DFT results

According to HSE06, the (110) facet of Cd4TeSe2S (I-42m, No. 121) (Cd2TeS termination above Cd, from the bulk band edges) has a VBM depth below vacuum of 6.16 eV.
According to r2SCAN+rVV10 with HSE06 band edges, BaTiF6 (11-20) (R-3m) with an Ag (110) (Fm-3m) overlayer (remark: this method failed a lab check: a barrier's change between two metals on one substrate) has an n-type Schottky barrier height of 0.610 eV and a p-type Schottky barrier height of 6.03 eV.
According to r2SCAN, aluminum tantalate (C2/m, No. 12) has a me*[010] of 0.64 m_0, an electron effective mass at 29° from the normal to the ab plane of 1.9 m_0 and a me* (29° from [100]) of 26 m_0.
At the HSE12s level, Sc2PtPd (P4/mmm) shows a lowest optical phonon frequency at Γ (imaginary shown as negative) of 82.90 cm-1.
According to rVV10, L21 Co2TiSn has a Co spin moment of 1.06 μB and a Ti spin moment of 0.02 μB. Measurements on Co2TiSn (Fm-3m) find an ordered moment of 1.03 μB (for Co, Moment per Co).
At the r2SCAN level, La2Ir4CuSb3 (P-4m2, No. 115) shows an elastic shear modulus of 49.8 GPa, an elastic modulus (E) of 134 GPa, a Poisson's coefficient ν of 0.35, a ρ_calc of 11.8 g cm⁻³, an incompressibility K of 148 GPa and a universal anisotropic index of 0.12.
At the r2SCAN level, Pd4SnSb3 (Imm2, No. 44) shows an ε″ (interband, 0.5 eV) of 75, an ε″ (interband, 0.75 eV) of 45, an ε″ (interband, 1 eV) of 35, an ε″ (interband, 1.25 eV) of 28, an ε″ (interband, 1.5 eV) of 26 and an ε″ (interband, 2 eV) of 16.
At the r2SCAN shifted to the HSE06 gap level, CsRb3Cr2O8 (P-3m1) shows a no(589 nm) of 1.81 and a refractive index along the c axis at 589 nm of 1.83.